DFT results

We ran r²SCAN+U+rVV10 on NaMn2InCl6 [No. 15] and found that its AFM ordering temperature (TN) is 24 K, its mean-field ordering temperature is 54 K, its asymptotic Curie temperature is -59 K, its magnon band width is 5.4 meV, its largest spin-wave velocity is 2.5 km/s and its slowest spin-wave velocity vsw is 0.75 km/s.
When Mn(SO2)2(AsF6)2 [No. 43] is calculated with r²SCAN+U, the AFM ordering temperature (TN) is 3.0 K, the mean-field ordering temperature is 4.7 K, the asymptotic Curie temperature is -4.7 K, the magnon band width is 0.48 meV, the largest spin-wave velocity is 0.33 km/s and the slowest spin-wave velocity vsw is 0.17 km/s.
We ran r²SCAN+rVV10 on C8H4CuN2O4 [No. 62] and found that its AFM ordering temperature (TN) is 15 K, its mean-field ordering temperature is 69 K, its asymptotic Curie temperature is -73 K, its magnon band width is 35 meV and its largest spin-wave velocity is 19 km/s.
We ran r²SCAN+U on SrMnF4 [No. 36] and found that its AFM ordering temperature (TN) is 23 K, its mean-field ordering temperature is 61 K, its asymptotic Curie temperature is -62 K, its magnon band width is 6.3 meV and its largest spin-wave velocity is 3.4 km/s.
We ran r²SCAN+U on BaCu(CO3)2 [No. 2] and found that its AFM ordering temperature (TN) is 3.8 K, its mean-field ordering temperature is 8.8 K, its asymptotic Curie temperature is -6.9 K, its magnon band width is 5.1 meV, its largest spin-wave velocity is 2.9 km/s and its slowest spin-wave velocity vsw is 0.54 km/s.
We ran r²SCAN+U on EuMnI4 [No. 10] and found that its AFM ordering temperature (TN) is 10 K, its mean-field ordering temperature is 15 K, its magnon band width is 2.7 meV, its largest spin-wave velocity is 0.40 km/s and its slowest spin-wave velocity vsw is 0.33 km/s.
We ran r²SCAN on MgIr2O6 [No. 136] (remark: The state that began with all its spins parallel has lost its moments, and lies 11 meV per spin above this order in r2SCAN, which is far less than parallel spins do in the model. So its spins don't follow the model, and none of these values can be relied on) and found that its AFM ordering temperature (TN) is 201 K, its mean-field ordering temperature is 274 K, its asymptotic Curie temperature is -175 K, its magnon band width is 217 meV and its largest spin-wave velocity is 66 km/s.
We ran r²SCAN on LaVSn3 [P63/mmc] and found that its AFM ordering temperature (TN) is 934 K, its mean-field ordering temperature is 1370 K, its asymptotic Curie temperature is -691 K, its magnon band width is 465 meV and its largest spin-wave velocity is 150 km/s.
We ran r²SCAN+U+rVV10 on CuSeO3 (copper selenite) [No. 12] and found that its AFM ordering temperature (TN) is 23 K, its mean-field ordering temperature is 63 K, its asymptotic Curie temperature is -55 K, its magnon band width is 43 meV and its largest spin-wave velocity is 12 km/s. When CuSeO3 (P21/c) is measured, the Néel temperature is 8 K (by magnetic susceptibility, on a single crystal).
When trirutile LiFe2F6 [No. 136] is calculated with r²SCAN+U, the AFM ordering temperature (TN) is 179 K, the mean-field ordering temperature is 429 K, the asymptotic Curie temperature is 162 K, the magnon band width is 83 meV, the largest spin-wave velocity is 8.9 km/s and the slowest spin-wave velocity vsw is 5.4 km/s. Experiment gives LiFe2F6 (P42nm) a Néel temperature of 105 K (by neutron diffraction, on a powder).
We ran r²SCAN on brannerite-type copper metavanadate [No. 12] and found that its AFM ordering temperature (TN) is 18 K, its mean-field ordering temperature is 25 K, its asymptotic Curie temperature is -5.7 K, its magnon band width is 18 meV, its largest spin-wave velocity is 6.5 km/s and its slowest spin-wave velocity vsw is 2.8 km/s. Measurements on CuV2O6 (α, P-1) find a Néel temperature of 22.4 K.
When Rb2TcI2Br4 [No. 12] is calculated with r²SCAN+rVV10, the AFM ordering temperature (TN) is 29 K, the mean-field ordering temperature is 41 K, the asymptotic Curie temperature is -71 K, the magnon band width is 9.7 meV, the largest spin-wave velocity is 7.9 km/s and the slowest spin-wave velocity vsw is 3.7 km/s.
We ran r²SCAN on NaMnP [No. 129] and found that its AFM ordering temperature (TN) is 377 K, its mean-field ordering temperature is 1330 K, its asymptotic Curie temperature is -3060 K, its magnon band width is 163 meV and its slowest spin-wave velocity vsw is 12 km/s.
When monoclinic Li2Co(SO4)2 is calculated with r²SCAN+U, the AFM ordering temperature (TN) is 5.8 K, the mean-field ordering temperature is 8.8 K, the asymptotic Curie temperature is -13 K, the magnon band width is 1.9 meV, the largest spin-wave velocity is 1.1 km/s and the slowest spin-wave velocity vsw is 0.25 km/s.
When Cu3Ti2Ta2O12 [C2/m] is calculated with r²SCAN+U, the AFM ordering temperature (TN) is 19 K, the mean-field ordering temperature is 24 K, the asymptotic Curie temperature is -12 K, the magnon band width is 17 meV, the largest spin-wave velocity is 6.2 km/s and the slowest spin-wave velocity vsw is 3.8 km/s.
When CoCd4Po5 [No. 82] is calculated with r²SCAN, the AFM ordering temperature (TN) is 57 K, the mean-field ordering temperature is 74 K, the asymptotic Curie temperature is -79 K, the magnon band width is 14 meV, the largest spin-wave velocity is 10 km/s and the slowest spin-wave velocity vsw is 7.4 km/s.
When Na3CrH7 [No. 8] is calculated with r²SCAN, the AFM ordering temperature (TN) is 27 K, the mean-field ordering temperature is 38 K, the asymptotic Curie temperature is -38 K, the magnon band width is 10 meV, the largest spin-wave velocity is 5.7 km/s and the slowest spin-wave velocity vsw is 2.3 km/s.
When Zn2MnWN4 [No. 121] is calculated with r²SCAN, the AFM ordering temperature (TN) is 27 K, the mean-field ordering temperature is 101 K and the asymptotic Curie temperature is -273 K.
When Pd2VO6 [No. 136] is calculated with r²SCAN, the AFM ordering temperature (TN) is 7.8 K, the mean-field ordering temperature is 94 K and the asymptotic Curie temperature is -84 K.
We ran r²SCAN+U on MgMn2(PO4)2 [No. 38] and found that its AFM ordering temperature (TN) is 16 K, its mean-field ordering temperature is 73 K and its asymptotic Curie temperature is -83 K.
When K2MnCrCl6 [No. 87] is calculated with r²SCAN+U+rVV10, the AFM ordering temperature (TN) is 74 K, the mean-field ordering temperature is 104 K, the asymptotic Curie temperature is 18 K, the magnon band width is 19 meV, the largest spin-wave velocity is 3.8 km/s and the slowest spin-wave velocity vsw is 3.0 km/s.
We ran r²SCAN on CaPdF4 [P21/c] and found that its AFM ordering temperature (TN) is 71 K, its mean-field ordering temperature is 140 K, its asymptotic Curie temperature is -143 K, its magnon band width is 37 meV, its largest spin-wave velocity is 15 km/s and its slowest spin-wave velocity vsw is 2.4 km/s.
We ran r²SCAN+rVV10 on CsCrP2Se3S4 [No. 5] and found that its AFM ordering temperature (TN) is 5.5 K, its mean-field ordering temperature is 18 K, its asymptotic Curie temperature is -26 K, its magnon band width is 3.7 meV and its largest spin-wave velocity is 2.7 km/s.
When Sr2Mn2O5 [No. 55] is calculated with r²SCAN, the AFM ordering temperature (TN) is 375 K and the mean-field ordering temperature is 531 K. As measured, Sr2Mn2O5 (Pbam) has a Néel temperature of 375 K (by neutron diffraction, on a powder).
When HfZrCoCu [No. 38] is calculated with r²SCAN, the AFM ordering temperature (TN) is 183 K, the mean-field ordering temperature is 304 K and the asymptotic Curie temperature is 142 K.
When La2FeInO6 [No. 14] is calculated with r²SCAN+U, the AFM ordering temperature (TN) is 13 K, the mean-field ordering temperature is 31 K, the asymptotic Curie temperature is -81 K, the magnon band width is 5.8 meV and the largest spin-wave velocity is 3.6 km/s.
When KFeF3 (potassium iron(II) fluoride) [No. 65] is calculated with r²SCAN+U, the AFM ordering temperature (TN) is 116 K, the mean-field ordering temperature is 162 K, the asymptotic Curie temperature is -174 K, the magnon band width is 21 meV and the largest spin-wave velocity is 7.7 km/s. As measured, KFeF3 (Pm-3m) has a Néel temperature of 113 K (Mössbauer).
When monoclinic iron phosphate [No. 14] is calculated with r²SCAN+U, the AFM ordering temperature (TN) is 52 K, the mean-field ordering temperature is 97 K and the asymptotic Curie temperature is -133 K. Experimentally, FePO4 (P3121) has a Néel temperature of 24 K (by susceptibility, neutrons and Mössbauer spectroscopy, on a powder). Experimentally, FePO4 (trigonal, P3121) has a Curie-Weiss temperature of -60 K.
When EuRh2As2 [No. 139] is calculated with r²SCAN+U, the AFM ordering temperature (TN) is 103 K. In the lab, EuRh2As2 (I4/mmm) shows a Néel temperature of 47 K (for Eu, of the Eu moments, by magnetic susceptibility, on a single crystal).
When BaNiRu2O8 [No. 12] is calculated with r²SCAN, the AFM ordering temperature (TN) is 172 K, the mean-field ordering temperature is 329 K, the asymptotic Curie temperature is -315 K, the magnon band width is 154 meV, the largest spin-wave velocity is 11 km/s and the slowest spin-wave velocity vsw is 4.3 km/s.
When CoF2·2H2O [No. 2] is calculated with r²SCAN+U+rVV10, the AFM ordering temperature (TN) is 12 K, the mean-field ordering temperature is 19 K, the asymptotic Curie temperature is 7.5 K, the magnon band width is 5.6 meV, the largest spin-wave velocity is 0.84 km/s and the slowest spin-wave velocity vsw is 0.39 km/s.
When Sr6AlMo3O14 [No. 5] is calculated with r²SCAN, the AFM ordering temperature (TN) is 265 K, the mean-field ordering temperature is 604 K, the asymptotic Curie temperature is -135 K, the magnon band width is 348 meV and the largest spin-wave velocity is 78 km/s.